OFR2 predicts that InBi3SSeTe4 (Cm) (remark: doubtful: it includes the strain energy of another functional's geometry) has an energy of mixing from In4SSeTe4 and Bi4SSeTe4 in the Cm structure of 12.85 meV/atom.
HSE predicts that the Zr-Pt-Ag compound Zr4PtAg (P4/mmm) has a theoretical band gap of 0.0 eV.
SCAN predicts that AlN (P42/mnm) (+1.5% uniaxial strain along [110]) has a theoretical smallest direct gap of 4.490 eV. Measurements on AlN (F-43m) find a smallest direct gap of 5.93 eV (film, spectroscopic ellipsometry).
HSE06 + spin-orbit coupling predicts that conduction-band electrons in Ba3Al4O9 (barium aluminum oxide) (P-1) has a highest power factor over relaxation time (300 K) of 2.8 ×10¹⁰ W/(m K² s), a highest power factor over relaxation time (600 K) of 7.5 ×10¹⁰ W/(m K² s) and a highest power factor over relaxation time (900 K) of 13 ×10¹⁰ W/(m K² s).
r²SCAN gives Zr2N (P-31m) a volume of 16 Å³ per atom.
r²SCAN predicts that RbTbO2 (R-3m) has a mean Bader charge (Rb) of 0.81 e, a mean Bader charge (Tb) of 2.12 e and a mean Bader charge (O) of -1.46 e.
r²SCAN predicts that Ba2ZnS3 (Pnma) has a density of 4.50 g/cm³ and an energy above competing phases of -13 meV/atom. Measurements on it find a density of 4.52 g/cm³ (orthorhombic, calculated from lattice parameters).
r2SCAN+U gives Pr2NiO4 (praseodymium nickel oxide) (P42/ncm) a distance to the next valence band of its spin of 0.00 eV.
WC gives Nb3MoC2N2 (P3m1) a volume of 10 Å³ per atom.
r²SCAN predicts that Cs2Pd3(P2O7)2 (Cmc21) has a mean Bader basin volume (Cs) of 38.4 Å³, a mean Bader basin volume (Pd) of 20.1 Å³, a mean Bader basin volume (P) of 2.9 Å³ and a mean Bader basin volume (O) of 16.3 Å³.
r2SCAN+rVV10 gives HfTe3(001) deposited on WO3(001) a shortest distance across of 3.12 Å and an interface dipole of -1.90 eV.
SevenNet-l3i5 (machine-learned potential) predicts that NaBe4Sb3 (sodium beryllium antimonide) (R-3m) has an elastic constant C11 of 67.28 GPa, an elastic constant C12 of 70.98 GPa, an elastic constant C13 of 27.80 GPa, an elastic constant C33 of 61.67 GPa and an elastic constant C44 of 3.19 GPa.
optPBE-vdW gives W3S5Se (P3m1) a formation energy of -0.9 eV per atom.
PBEsol + spin-orbit coupling predicts that moncheite (platinum ditelluride) has a phonon energy below which half of the resistivity at 77 K lies of 13 meV.
r2SCAN+SOC predicts that HfTiSi (hafnium titanium silicide) (I4/mmm) has a volume of 17 Å³ per atom.
PET-OMat-S (machine-learned potential) gives TaTi2MoP4 (tantalum titanium molybdenum phosphide) (Pmm2) a formation energy of -0.9 eV per atom.